Bi12 In1 Ir1 O24 Y2 (R-3) by r2SCAN meta-GGA → volume per atom 16.6 A^3/atom
Co1 Ni1 Si2 (Pmc21), (001) plane strained biaxially by -0.5% by DFT (PBEsol) → volume per atom 11.5 A^3/atom
La4 Pt1 S2 Se1 (P2/m) by PET-MAD-S 1.6 (machine-learned potential) → volume per atom 26.9 A^3/atom
LiYP4O12 (C2/c) by r2SCAN meta-GGA → volume per atom 12.3 A^3/atom
Ce1 Cs2 Cu1 F6 (Fm-3m) by r2SCAN+U → volume per atom 18.9 A^3/atom
Cl2 Se2 Th1 (C2/m), (001) plane strained biaxially by -3% by MACE-MPA-0+D3(BJ) (machine-learned potential) → volume per atom 27.7 A^3/atom
Ru3 Ti2 Y1 (P4/mmm) by DFT (PBEsol) → volume per atom 15.6 A^3/atom
Sc1 Sn2 (I41/amd) by r2SCAN meta-GGA → volume per atom 23.5 A^3/atom
Ge4SSeTe2 (R-3m) by r2SCAN meta-GGA → volume per atom 23.7 A^3/atom
Mg2RhAg (Fm-3m) by r2SCAN meta-GGA → volume per atom 16.1 A^3/atom
Ba2 Ga1 O6 Sb1 (Fm-3m) by SCAN → volume per atom 13.1 A^3/atom
Co10 Cu1 Ni1 (Cm) by DFT (PBEsol) (remark: doubtful: it relaxed to a cell whose proportions differ from the given one's by over 8%) → volume per atom 10.4 A^3/atom
Ca1 O8 P2 Si1 (P-3) by r2SCAN meta-GGA → volume per atom 10.7 A^3/atom
Ge3 Hf3 Ti2 Zr1 (Amm2) by MACE-MPA-0 (machine-learned potential) → volume per atom 18.2 A^3/atom
orthorhombic IrSi by PBE+D3 → volume per atom 14.0 A^3/atom; vs experiment: volume = 13.99 Å³/atom (diffraction)
Ag1 Al1 Cd1 Mn1 O4 (I-4) by mBEEF → volume per atom 13.8 A^3/atom